{"formula": "triclinic C18H18Br2N2O2", "sg": "P-1", "xc": "DFT-HSE06", "calculated energy band gap [eV]": 4.4}
{"formula": "cubic AuCu3Te2", "sg": "I4_132", "xc": "DFT-HSE06", "calculated energy band gap [eV]": 0.1}
{"formula": "orthorhombic Ru7Ni2", "sg": "Immm", "xc": "HISS", "calculated energy band gap [eV]": 0.0}
{"formula": "orthorhombic gold(I) iodide", "sg": "Cmme", "xc": "DFT-HSE06", "calculated energy band gap [eV]": 1.9}
{"formula": "cadmium tin phosphide chalcopyrite", "case": "after r2SCAN+rVV10 structural relaxation", "xc": "HSE06, changed by as much as spin-orbit coupling changes the semilocal one", "calculated energy band gap [eV]": 1.2, "experimental value": "band gap 1.14 eV"}
{"formula": "monoclinic ThBrCl", "sg": "P2_1/m", "case": "atomically thin sheet, 1L", "xc": "rev-vdW-DF2", "calculated energy band gap [eV]": 0.0}
{"formula": "Ag2InF6", "sg": "P321", "xc": "DFT-r2SCAN", "calculated energy band gap [eV]": 0.0}
{"formula": "hexagonal InAuHf", "sg": "P-6m2", "case": "(11-20) facet, thickness t = 11.7 Å", "xc": "DFT-r2SCAN", "calculated energy band gap [eV]": 0.0}
{"formula": "CsN3", "sg": "R-3m", "xc": "DFT-HSE06", "calculated energy band gap [eV]": 4.9}
{"formula": "triclinic C14H13ClO4", "sg": "P-1", "xc": "DFT-HSE06", "calculated energy band gap [eV]": 3.8}
{"formula": "monoclinic Al6CuNiPt2", "sg": "Cm", "case": "(010) facet, thickness t = 8.3 Å", "xc": "DFT-HSE06", "calculated energy band gap [eV]": 0.0}
{"formula": "monoclinic Al5Ti", "sg": "Cm", "xc": "DFT-r2SCAN", "calculated energy band gap [eV]": 0.0}
{"formula": "Ti4C2PSe", "sg": "P-6m2", "xc": "DFT (LDA)", "calculated energy band gap [eV]": 0.0}
{"formula": "zinc-blende beryllium sulfide", "case": "under biaxial strain of -1.5% in the (111) plane, other dimensions fixed", "xc": "WC", "calculated energy band gap [eV]": 2.8, "experimental value": "unstrained BeS (F-43m): band gap 5.5 eV"}
{"formula": "cubic perovskite cesium magnesium chloride", "sg": "Pm-3m", "xc": "MN12-SX", "calculated energy band gap [eV]": 6.0, "experimental value": "CsMgCl3 (P63/mmc): band gap 8.5 eV"}
{"formula": "monoclinic Cd3RbCl7", "sg": "C2/m", "xc": "DFT-HSE06", "calculated energy band gap [eV]": 4.0}
{"formula": "orthorhombic WMg3N4", "sg": "Pmc2_1", "xc": "DFT-HSE06", "calculated energy band gap [eV]": 4.5}
{"formula": "monoclinic Pd2WTiSi2", "sg": "P2_1/m", "xc": "DFT (LDA)", "calculated energy band gap [eV]": 0.0}
{"formula": "monoclinic SnZrSe4", "sg": "P2_1/m", "xc": "r2SCAN+rVV10", "calculated energy band gap [eV]": 0.9}
{"formula": "Hg(NO3)(OH)", "sg": "P21/c", "xc": "DFT-HSE06", "calculated energy band gap [eV]": 3.8}
{"formula": "tetragonal Al2Ga3N5", "sg": "I-4m2", "xc": "SCAN", "calculated energy band gap [eV]": 2.9, "experimental value": "Al0.4Ga0.6N (alloy, wurtzite, P63mc): band gap 4.22 eV (film, 295 K, optical transmission)"}
{"formula": "orthorhombic BiCuLa2S5", "sg": "Ima2", "xc": "GW (G0W0 from PBE)", "calculated energy band gap [eV]": 2.3}
{"formula": "monoclinic InCrTe4", "sg": "P2/m", "case": "ε = -4.5% along [010], all other strain components zero", "xc": "DFT-HSE06", "calculated energy band gap [eV]": 0.0}
{"formula": "orthorhombic MoInMgO4", "sg": "Imma", "xc": "DFT-HSE06", "calculated energy band gap [eV]": 2.0}
{"formula": "tetragonal ZrHfSi", "sg": "P4/nmm", "xc": "DFT-HSE06", "calculated energy band gap [eV]": 0.0}
{"formula": "monoclinic BeLiKO2", "sg": "C2/c", "xc": "DFT-r2SCAN", "calculated energy band gap [eV]": 6.2}
{"formula": "tetragonal Ca2SrAsN", "sg": "P4/mmm", "xc": "DFT-HSE06", "calculated energy band gap [eV]": 1.1}
{"formula": "molybdenum trioxide-II", "sg": "P2_1/m", "case": "[100], [010] shear strain component = +3%", "xc": "B1WC", "calculated energy band gap [eV]": 3.2, "experimental value": "unstrained MoO3 (Pnma): band gap 2.9 eV (direct)"}
{"formula": "AlB2-type uranium diboride", "xc": "DFT-r2SCAN", "calculated energy band gap [eV]": 0.0, "experimental value": "band gap 0 eV (a metal, no gap)"}
{"formula": "hexagonal AlTa", "sg": "P6_3/mmc", "xc": "DFT-HSE06", "calculated energy band gap [eV]": 0.0, "experimental value": "AlTa (phase not stated): band gap 0 eV (metallic, no gap)"}
{"formula": "monoclinic U2LiRb2S6", "sg": "C2/m", "xc": "DFT-HSE06", "calculated energy band gap [eV]": 0.6}
{"formula": "monoclinic HgHF3", "sg": "P2_1/c", "xc": "DFT-HSE06", "calculated energy band gap [eV]": 3.5}